MgBeSe2 [P-4m2]; PBEsol; coefficient of linear expansion at 300 K averaged over the three principal axes 6.995 ppm/K; heat-capacity-weighted average of the mode Grüneisen parameters at 300 K 0.751; constant-pressure heat capacity (Cp) at 300 K 87.32 J/(mol K); entropy (298.15 K) 110.72 J/(mol K)
SrTe2 [I4/mcm]; PET-OMAD-S (machine-learned potential); coefficient of linear expansion at 300 K averaged over the three principal axes 20.77 ppm/K; CTE perpendicular to c at 300 K 11.55 ppm/K; linear thermal expansion coefficient parallel to the c axis at 300 K 39.22 ppm/K; heat-capacity-weighted average of the mode Grüneisen parameters at 300 K 1.847; constant-pressure heat capacity (Cp) at 300 K 75.90 J/(mol K); entropy (298.15 K) 142.23 J/(mol K)
orthorhombic ZrSn₃O₈ [Immm, #71]; PET-OMAD-S (machine-learned potential); coefficient of linear expansion at 300 K averaged over the three principal axes 3.963 ppm/K; heat-capacity-weighted average of the mode Grüneisen parameters at 300 K 0.850; constant-pressure heat capacity (Cp) at 300 K 230.4 J/(mol K); entropy (298.15 K) 227.5 J/(mol K)
tetragonal Ba₂ZrSnO₆ [I4/m, #87]; PBEsol; coefficient of linear expansion at 300 K averaged over the three principal axes 7.886 ppm/K; heat-capacity-weighted average of the mode Grüneisen parameters at 300 K 1.560; constant-pressure heat capacity (Cp) at 300 K 209.4 J/(mol K); entropy (298.15 K) 246.2 J/(mol K)
SrCu2Si2 [Fmmm]; PET-OMAD-S (machine-learned potential); coefficient of linear expansion at 300 K averaged over the three principal axes 15.15 ppm/K; heat-capacity-weighted average of the mode Grüneisen parameters at 300 K 1.724; constant-pressure heat capacity (Cp) at 300 K 117.40 J/(mol K); entropy (298.15 K) 150.80 J/(mol K)
cubic Mg₄Te₃Se [P-43m, #215]; r2SCAN; coefficient of linear expansion at 300 K averaged over the three principal axes 5.929 ppm/K; heat-capacity-weighted average of the mode Grüneisen parameters at 300 K 0.591; constant-pressure heat capacity (Cp) at 300 K 187.28 J/(mol K); entropy (298.15 K) 290.08 J/(mol K)
cubic In₄BiSb₃ [P-43m, #215]; PBEsol; coefficient of linear expansion at 300 K averaged over the three principal axes 5.005 ppm/K; heat-capacity-weighted average of the mode Grüneisen parameters at 300 K 0.540; constant-pressure heat capacity (Cp) at 300 K 194.48 J/(mol K); entropy (298.15 K) 368.32 J/(mol K)
Zr2ScAl9 [P-3m1]; r2SCAN; coefficient of linear expansion at 300 K averaged over the three principal axes 10.92 ppm/K; heat-capacity-weighted average of the mode Grüneisen parameters at 300 K 1.585; constant-pressure heat capacity (Cp) at 300 K 273.2 J/(mol K); entropy (298.15 K) 285.0 J/(mol K)
rock-salt yttrium monosulphide (YS); PBEsol; coefficient of linear expansion at 300 K averaged over the three principal axes 11.07 ppm/K; heat-capacity-weighted average of the mode Grüneisen parameters at 300 K 1.841; constant-pressure heat capacity (Cp) at 300 K 46.96 J/(mol K); entropy (298.15 K) 59.10 J/(mol K)
orthorhombic gallium mononitride (GaN) [Cmc2₁, #36]; PBEsol; coefficient of linear expansion at 300 K averaged over the three principal axes 3.732 ppm/K; heat-capacity-weighted average of the mode Grüneisen parameters at 300 K 0.813; constant-pressure heat capacity (Cp) at 300 K 35.64 J/(mol K); entropy (298.15 K) 33.00 J/(mol K); vs experiment: GaN (P63mc): linear thermal expansion coefficient 5.6 10⁻⁶/K, heat capacity 35.16 J/(mol K) (300 K, handbook value), standard entropy 36.4 J/(mol K) (at 298 K, by low-temperature heat-capacity calorimetry)
Zr2CP [P4/mmm]; PBEsol; coefficient of linear expansion at 300 K averaged over the three principal axes 12.88 ppm/K; heat-capacity-weighted average of the mode Grüneisen parameters at 300 K 3.016; constant-pressure heat capacity (Cp) at 300 K 88.24 J/(mol K); entropy (298.15 K) 98.08 J/(mol K)
B2 RuAl [Pm-3m]; r2SCAN; coefficient of linear expansion at 300 K averaged over the three principal axes 7.673 ppm/K; heat-capacity-weighted average of the mode Grüneisen parameters at 300 K 1.816; constant-pressure heat capacity (Cp) at 300 K 45.78 J/(mol K); entropy (298.15 K) 50.18 J/(mol K)
B1 baria (BaO); PBEsol; coefficient of linear expansion at 300 K averaged over the three principal axes 15.17 ppm/K; heat-capacity-weighted average of the mode Grüneisen parameters at 300 K 1.883; constant-pressure heat capacity (Cp) at 300 K 48.28 J/(mol K); entropy (298.15 K) 73.24 J/(mol K); vs experiment: linear thermal expansion coefficient 12.8 10⁻⁶/K, Grüneisen parameter 1.56, heat capacity 48.2 J/(mol K) (300 K), standard entropy 70.2 J/(mol K) (298 K)
beta-CsSiH₃; PBEsol (remark: doubtful); coefficient of linear expansion at 300 K averaged over the three principal axes 55.45 ppm/K; heat-capacity-weighted average of the mode Grüneisen parameters at 300 K 1.450; constant-pressure heat capacity (Cp) at 300 K 80.60 J/(mol K); entropy (298.15 K) 119.35 J/(mol K)
CaWO4 [I41/a]; PBEsol; coefficient of linear expansion at 300 K averaged over the three principal axes 10.70 ppm/K; heat-capacity-weighted average of the mode Grüneisen parameters at 300 K 1.064; constant-pressure heat capacity (Cp) at 300 K 114.66 J/(mol K); entropy (298.15 K) 129.84 J/(mol K); vs experiment: linear thermal expansion coefficient 14.1 10⁻⁶/K (scheelite, polycrystal, 298 to 1123 K, dilatometry), Grüneisen parameter 1.248 (tetragonal, 293 K, Hill average of measured adiabatic single-crystal elastic constants), heat capacity 27.9 cal/(mol K) (292 to 322 K, mean over range), standard entropy 126.4 J/(mol K) (298.15 K, evaluated compilation)
monoclinic SiGe₃O₈ [C2, #5]; r2SCAN; coefficient of linear expansion at 300 K averaged over the three principal axes 13.63 ppm/K; heat-capacity-weighted average of the mode Grüneisen parameters at 300 K 0.425; constant-pressure heat capacity (Cp) at 300 K 202.3 J/(mol K); entropy (298.15 K) 218.0 J/(mol K)